{"formula": "CdH4C4N10 (Pbcn, Z = 4, 296 K, diffraction)", "source": "lab-measured", "unit-cell volume [Å³]": 813.5}
{"formula": "Li2NbF6 (Li2ZrF6 type, P-31m, 9 atoms per cell, powder, X-ray diffraction)", "source": "lab-measured", "unit-cell volume [Å³]": 98.51}
{"formula": "SmPO4 (P21/c, 24 atoms per cell, diffraction)", "source": "lab-measured", "unit-cell volume [Å³]": 284.4}
{"formula": "LaInO3 (Pnma, Z = 4, powder XRD)", "source": "lab-measured", "unit-cell volume [Å³]": 278.6}
{"formula": "Ti2Zn (MoSi2 type, I4/mmm, Z = 2)", "source": "lab-measured", "unit-cell volume [Å³]": 98.89}
{"formula": "NaC (I41/acd, Z = 16, diffraction)", "source": "lab-measured", "unit-cell volume [Å³]": 579.9}
{"formula": "Sc3In (Pm-3m, Z = 1)", "source": "lab-measured", "unit-cell volume [Å³]": 88.72}
{"formula": "CeTiGe (P4/nmm, Z = 2, powder X-ray diffraction)", "source": "lab-measured", "unit-cell volume [Å³]": 136.6}